Calculations on NiZrO3 (space group P21/c) (no spin) with PBE yield a ρ_calc of 5.83 g/cc and an energy of cohesion of 6.29 eV atom⁻¹.
Calculations on TiNiSi (space group F-43m) with PET-OMat-S (machine-learned potential) yield a Hill-averaged shear modulus G_H of 90.14 GPa, a Young's modulus E in the Hill approximation of 222.3 GPa, a c11 of 256.3 GPa, a c12 of 80.24 GPa, a c44 of 91.58 GPa and a Hill-averaged Poisson ratio of 0.233.
Calculations on H₃INNa (space group P2₁/m, no. 11) with r2SCAN+rVV10 yield a ρ_calc of 2.74 g/cc, an energy relative to competing phases of 3 meV/atom and an energy of cohesion of 3.13 eV atom⁻¹.
With r2SCAN+U, we obtain for Cl₄LiMn (space group Fdd2, no. 43) a ρ_calc of 2.60 g/cc and an energy relative to competing phases of 23 meV/atom.
Calculations on RbB2F7 (space group C2/c) with HSE06 yield a theoretical electronic band gap of 10.50 eV.
With PET-OMAD-S (machine-learned potential), we obtain for Al₃As₄Ga (space group P4̄m2, no. 115) (remark: without LO-TO splitting) a highest-frequency Γ mode without LO–TO splitting of 380 cm-1.
Calculations on I₃Sc (space group P6₃/mmc, no. 194) with r2SCAN+rVV10 yield a net magnetic moment μ of 0.00 μ_B/atom.
Calculations on KNi₂Si₂ (space group I4/mmm, no. 139) with PBE yield a ρ_calc of 3.63 g/cc, an energy relative to competing phases of 224 meV/atom, an energy of cohesion of 4.08 eV atom⁻¹ and a DOS at the Fermi level of 0.49 per eV per atom.
With PBEsol, harmonic, we obtain for BeGeOs (space group I4mm, no. 107) (element: Ge) a DFT-PBEsol per-axis ⟨u²⟩^(1/2) of Ge at T = 298 K of 0.057 angstrom.
With r2SCAN, we obtain for Si₂Sn₂Sr (space group P3̄m1, no. 164) (remark: without LO-TO splitting) a highest-frequency Γ mode without LO–TO splitting of 282 cm-1.
Calculations on Au₂Ba (space group P6/mmm, no. 191) with PBEsol yield a logarithmic average phonon frequency ω_log of 5.8 meV and a λ⟨ω²⟩ of 17 meV².
With PBEsol, we obtain for wurtzite CSi a min. optical phonon freq. at Γ (imag. as negative) of 252.1 cm-1, an orientation-averaged phonon thermal conductivity at 300 K of 491.2 W/m·K, an in-plane (⊥ c) lattice thermal conductivity at 300 K of 514.4 W/m·K, a phonon thermal conductivity along the c-axis at 300 K of 444.9 W/m·K and a direction-averaged lattice contribution to the thermal conductivity at 300 K with every element isotopically pure of 556.3 W/m·K. In experiments on CSi (4H, P63mc), the thermal conductivity is 4.9 W/(cm K) (300 K) and the thermal conductivity is 345 W/(m K) (single crystal, along c, 300 K, semi-insulating). In experiments on CSi (hexagonal α, P63mc), the thermal conductivity is 490 W/(m K) (single crystal, in the basal plane, 298 K).
With PBEsol, harmonic, we obtain for HfB12 (space group Fm-3m) a lowest non-acoustic phonon frequency at Γ using the PBEsol functional (negative values denote imaginary modes) of 167 cm-1, an ω_max(Γ) (PBEsol, no NAC) of 1119 cm-1, a PBEsol frequency of the softest cell-doubling mode (negative values denote imaginary modes) of 68 cm-1, a largest imaginary phonon frequency from PBEsol (shown as negative, 0 if none) of 0 cm-1, a highest phonon frequency calculated with PBEsol of 1119 cm-1 and a mean vibrational frequency calculated with the PBEsol functional of 636 cm-1.
With HSE06@PBE, we obtain for BaMgF4 (space group Pmn21) a theoretical minimum vertical band gap of 7.918 eV. When BaMgF4 (Cmc21) is measured, the optical gap is 9.5 eV (absorption onset from transmission and excitation spectra).
With PBE+D3(BJ), we obtain for a sheet of In2SeS (space group P-3m1) (2 layers) a cleavage energy of 0.29 J m⁻².
Calculations on CaPdSn (space group Pnma, no. 62) with r2SCAN, from the Fermi surface yield a ⟨ω_p⟩ of 3.86 eV.
Calculations on LiNiRhGa4 (space group P4/mmm) with r2SCAN yield a ρ_calc of 7.55 g/cc, an energy relative to competing phases of 8 meV/atom, an energy of cohesion of 3.78 eV atom⁻¹ and a DOS at the Fermi level of 0.38 per eV per atom.
Calculations on YH (space group P-3m1) with PBE yield a ρ_calc of 4.28 g/cc, an energy of cohesion of 3.71 eV atom⁻¹ and a DOS at the Fermi level of 0.49 per eV per atom.
With PBE, we obtain for AgF₈Ru (space group P2/m, no. 10) a maximum magnetic moment on an individual atom of 1.52 μ_B and a saturation magnetisation μ_0M_s of 0.36 T.
With r2SCAN+rVV10, we obtain for Ba₃F₄Sb (space group P4/mmm, no. 123) a V/N of 23.5 Å³ per atom.
Calculations on Al₂Be₂O₇Yb₂ (space group R3̄m, no. 166) with PBE yield a ΔH_f of -2.71 eV atom⁻¹.
Calculations on FeNa₂O₃ (space group Cc, no. 9) with r2SCAN yield a maximum magnetic moment on an individual atom of 2.85 μ_B, a saturation magnetisation μ_0M_s of 0.00 T and a FM stabilisation energy against the most favourable competing order of -104 meV per magnetic atom.
With r2SCAN, we obtain for LiN₂Nb (space group Pmma, no. 51) a ρ_calc of 4.57 g/cc.
Calculations on Mn₃Pd₁₁ (space group Cmmm, no. 65) with PBE yield a ΔH_f of -0.19 eV atom⁻¹.
Calculations on Cs₂O₃Sn₂ (space group I2₁3, no. 199) with HSE06 yield a theoretical min. direct gap of 2.15 eV.
Calculations on Na₂O₂ (space group P6̄2m, no. 189) with r2SCAN+rVV10 yield a V/N of 12.0 Å³ per atom. In experiments on it, the volume is 12.48 Å³/atom (diffraction).
With MACE-MPA-0 (machine-learned potential), we obtain for NiAs-type ScTe (space group P6₃/mmc, no. 194) a min. optical phonon freq. at Γ (imag. as negative) of 110.8 cm-1.
With r2SCAN's harmonic phonons, and in part a learned potential's expansion of a structure that it relaxed and DFT didn't, we obtain for rock-salt CaSe a zero-point renormalization of the band gap (r2SCAN phonons) of -90 meV, an E_g(300 K) − E_g(static) with r2SCAN phonons of -119 meV and a band gap temperature coefficient near 300 K (r2SCAN phonons) of -0.198 meV/K.
With PBE, we obtain for Mn₅Si₃ (space group P6₃/mcm, no. 193) a ρ_calc of 6.46 g/cc, an energy relative to competing phases of 48 meV/atom, an energy of cohesion of 4.48 eV atom⁻¹ and a DOS at the Fermi level of 0.93 per eV per atom. As measured, it has a density of 6.02 g/cm³ (hexagonal, theoretical density).
Calculations on AsBa₄BiO (space group I4mm, no. 107) with r2SCAN+rVV10 yield a V/N of 35.1 Å³ per atom.
Calculations on Sr2MnHfO6 (space group I4/m) with spin-polarised G0W0 from r2SCAN yield an energy of the lowest unoccupied d state above the CBM (G0W0 from r2SCAN) of 0.00 eV.
Calculations on Ba₃H₄O₅ (space group R3̄m, no. 166) with HSE06 yield a theoretical min. direct gap of 4.80 eV.